First-principles data

Experiment gives Pt3Cr (Pm-3m) an ordered moment of 2.88 μB (for Cr, polarized neutron diffraction). With MS-B86bl, we obtain for L12 Pt$_3$Cr a density of states within about 0.4 eV of the Fermi level of 1.012 states/eV per atom, a spin polarisation near the Fermi level of 53.65 % and a largest spin moment on one atom of 2.924 μB.
With HISS, we obtain for a niobium atom occupying a tantalum lattice site ($\mathrm{Nb_{Ta}}$) (8-fold site) in AlRu$_4$Ta$_3$ [R$\bar{3}$m] (substitution level 1/12) a density of states within about 0.4 eV of the Fermi level of 0.507 states/eV per atom.
Calculations on ZnRh$_3$La$_2$ [P6$_3$/mmc] with rev-vdW-DF2 yield a density of states within about 0.4 eV of the Fermi level of 0.605 states/eV per atom.
With HSE06+D3(BJ), we obtain for a tantalum atom occupying a niobium lattice site ($\mathrm{Ta_{Nb}}$) (site 1 of 2) in WNbS$_4$ [Cm] (substitution level 1/6) a density of states within about 0.4 eV of the Fermi level of 0.288 states/eV per atom.
With DFT (PBEsol), we obtain for CoLaSi$_3$ [Fmm2] a density of states within about 0.4 eV of the Fermi level of 0.363 states/eV per atom.
Calculations on the neutral cobalt self-interstitial ($\mathrm{Co_{i}}$) in Co$_4$SrO$_8$ [R$\bar{3}$m] (26-atom supercell) with DFT (PBEsol) (remark: doubtful: the cell isn't fully relaxed) yield a density of states within about 0.4 eV of the Fermi level of 0.688 states/eV per atom, a spin polarisation near the Fermi level of 17.10 %, a net spin moment of the cell of 1.049 μB and a largest spin moment on one atom of 2.142 μB.
Calculations on AlCu$_4$ [P2$_1$3] (+1% (001) biaxial strain) with DFT (PBEsol) (remark: doubtful) yield a density of states within about 0.4 eV of the Fermi level of 0.304 states/eV per atom and an energy relative to the unstrained cell of 1.098 meV/atom.
With DFT (PBEsol), we obtain for Ni$_4$PtFe$_3$ [R$\bar{3}$m] a density of states within about 0.4 eV of the Fermi level of 1.065 states/eV per atom, a spin polarisation near the Fermi level of -51.69 % and a largest spin moment on one atom of 2.626 μB.